Computed values

calcite-type ZnCO$_{3}$, ε$_{biax}$ = -1% in the (11$\bar{2}$0) plane by PET-MAD-S 1.6 (machine-learned potential) -> average lattice thermal conductivity at 300 K 5.343 W m⁻¹ K⁻¹, lattice thermal conductivity perpendicular to the c axis at 300 K 5.188 W m⁻¹ K⁻¹, phonon thermal conductivity along the c-axis at 300 K 5.654 W m⁻¹ K⁻¹, orientation-averaged phonon thermal conductivity at 300 K for isotopically pure material 5.424 W m⁻¹ K⁻¹ [experimental value: ZnCO3 (R-3c): thermal conductivity = 3.47 W/(m K) (polycrystal, 308 K, Birch-type apparatus on machined disks), thermal conductivity = 3.31 W/(m K) (polycrystal, 99% dense, 308 K, measured on a machined disk); unstrained ZnCO3 (smithsonite, R-3c): thermal conductivity = 2.56 W/(m K) (298 K)]
Ba3Ge2N2 [P21/m] by r2SCAN+rVV10 -> shear modulus μ 24.1 GPa, elastic modulus (E) 61.7 GPa, negative ratio of transverse to axial strain 0.28, density 5.43 g/cm³, bulk modulus 46.3 GPa, universal anisotropy index A^U 0.53
CeMoO4Br [Pc] by r2SCAN+U -> effective electron mass in the c direction 2.0 m0, electron effective mass along [010] 6.2 m0
amorphous O-Si (33.3 at.% Si, balance O), W$_\text{Si}$ defect, site average by hybrid DFT (HSE06) (remark: this method missed its lab check; a learned potential made the glass; HSE06 spreads holes too much in silica) -> vertical level position in the gap measured from E$_{V}$, charge change +2 to +1 3.63 eV, vertical transition level (+2 → +1), depth below the conduction band minimum 3.86 eV, vertical level position in the gap measured from E$_{V}$, charge change +1 to +2 0.55 eV, vertical transition level (+1 → +2), depth below the conduction band minimum 6.94 eV, vertical level position in the gap measured from E$_{V}$, charge change +1 to 0 5.47 eV, vertical transition level (+1 → 0), depth below the conduction band minimum 2.02 eV
In$_{7}$Rh$_{2}$Mg$_{3}$ [C2/c, monoclinic] by DFT (r2SCAN) -> rhodium 4d density of states at the Fermi energy per eV per rhodium atom 0.41, indium 5s density of states at the Fermi energy per eV per indium atom 0.060, indium 5p density of states at the Fermi energy per eV per indium atom 0.30
Al$_{2}$Te$_{5}$ [I4/m, tetragonal] by r2SCAN + SOC -> spin splitting of the valence band 0.00 meV, linear spin-splitting coefficient for holes 0.00 eV Å, spin-splitting energy ΔE (CB) 0.00 meV, linear spin-splitting coefficient of the conduction band 0.00 eV Å
ZnMg$_{2}$O$_{3}$ [P4/nmm, tetragonal], under uniaxial strain of +1.5% in the [100] direction by AM05 -> strain-induced change in total energy 1.725 meV per atom, uniaxial stress (+ tensile, − compressive) 3.910 GPa
Y2NiPt3Ga2 [P3m1] by DFT (r2SCAN) -> unscreened plasma energy of the conduction electrons 4.71 eV, lowest bare plasma energy over all polarisations 3.59 eV, lowest plasmon energy 13.67 eV, −ε$_{1}$/ε$_{2}$ at 633 nm 0.37, solar absorptivity of the opaque material 38 %, fraction of daylight transmitted by a 10-nm-thick film 33 %